Computed values

compound & space group & system & functional & remark & result & experiment \\
\hline
DyH$_{2}$(111) on an InGaP$_{2}$(100) [zincblende (110)] substrate & - & - & r2SCAN+rVV10 & this method failed a lab check: work of separation & work of separation 1.36 J m-2 & - \\
AcBiRb$_{2}$S$_{4}$ & P2/m, no. 10 & at a pressure of 4 GPa & DSH & - & computed direct gap E$_{g}$,dir 3.452 eV & - \\
Nb$_{5}$S$_{6}$Ta & P$\bar{3}$1m, no. 162 & - & PBEsol & - & V/N 15.1 Å³/atom & - \\
ISbSe & Pnma, no. 62 & - & r2SCAN with spin–orbit coupling & The undoped crystal's own electrons and holes change the coefficient by 10 μV/K or more up to 10¹⁸ per cm³ at 900 K, and the second set's often at heavier doping and lower temperature too. Those values hang on the gap, and on giving electrons and holes the same relaxation time. r2SCAN usually makes a gap too narrow. HSE06 gives these bands a gap of 1.81 eV & a-axis Seebeck coefficient α$_{a}$ (undoped, T = 900 K) -205 μV K⁻¹; intrinsic S$_{bb}$(900 K) -572 μV K⁻¹; Seebeck tensor component S$_{cc}$ at 900 K without doping -424 μV K⁻¹ & - \\
O$_{4}$SbV & P2$_{1}$/c, no. 14 & - & r2SCAN & - & V/N 11.0 Å³/atom & - \\
La2FeSi2 & C2/m & - & r2SCAN & - & B$_{0}$ 63 GPa & - \\
CaF$_{5}$Ir & C2/c, no. 15 & - & r2SCAN & - & band gap pressure coefficient 35.6 meV/GPa; computed derivative of the band gap with respect to ln V -2.85 eV; computed change in the smallest direct energy gap per unit volumetric strain -2.85 eV; hydrostatic bulk modulus 80.0 GPa & - \\
TlMn2Br6 & P-31m & - & r2SCAN+U+rVV10 shifted to the HSE06 gap & - & computed excess of the optical onset over the energy gap 0.26 eV; threshold energy for direct absorption of 10 per micrometer 0.86 eV; α$_{direct}$ at λ = 589 nm 8.0 per μm; ideal solar cell efficiency for a 0.5 μm thick absorber with direct absorption only 14.9 % & - \\
KTaS5 & P21/c & - & r2SCAN & - & electron DOS effective mass 2.4 m₀; conduction band effective density of states N$_{c}$ at room temperature 9.2e+19 cm^-3; energy offset of the second conduction band from the first 0.00 eV; m$_{h}$ 2.5 m₀; density of states effective mass of holes 5.7 m₀; 300 K effective density of valence-band states N$_{V}$ 3.4e+20 cm^-3 & - \\
CsK2PuF6 & R3 & - & r2SCAN & - & Pu local moment 4.37 μB & - \\
RbTaSCl4 & C2 & - & rVV10 & - & arithmetic mean of the Voigt and Reuss shear moduli 8.13 GPa; Young's modulus (Voigt–Reuss–Hill average) 20.79 GPa; Poisson's ratio (Voigt–Reuss–Hill average) 0.279; longitudinal acoustic velocity (polycrystalline average) 2.638 km/s; transverse sound velocity v$_{t}$ of the polycrystalline aggregate 1.461 km/s & - \\
NbIr3 & Pm-3m & +2% uniaxial strain along [110] & rev-vdW-DF2 & - & V/N 15.2 Å³/atom & unstrained NbIr3 (Pm-3m): volume = 14.72 Å³/atom (diffraction) \\